Calculated properties

With DFT-r2SCAN, we obtain for beta-GaS (space group P63/mmc) a mean electronic permittivity of 5.90, a mean static permittivity of 8.0, a mean polar phonon of 44 meV and a mean phonon of 28 meV. When it is measured, the electronic permittivity is 6.7 (hexagonal, in the basal plane) and the static permittivity is 8.63 (average over crystal directions).
Calculations on HgZnSeS (space group R3m, #160) with r²SCAN+rVV10 and r²SCAN yield a mean electronic permittivity of 7.93.
Calculations on BaAgGaF6 (space group P312) with DFT-r2SCAN yield a mean electronic permittivity of 2.23.
Calculations on BaSrHf2O6 (space group I-42m, #121) with DFT-r2SCAN yield a mean electronic permittivity of 4.21.
Calculations on ZrSnGe2O7 (space group C2) with DFT-r2SCAN yield a mean electronic permittivity of 4.21.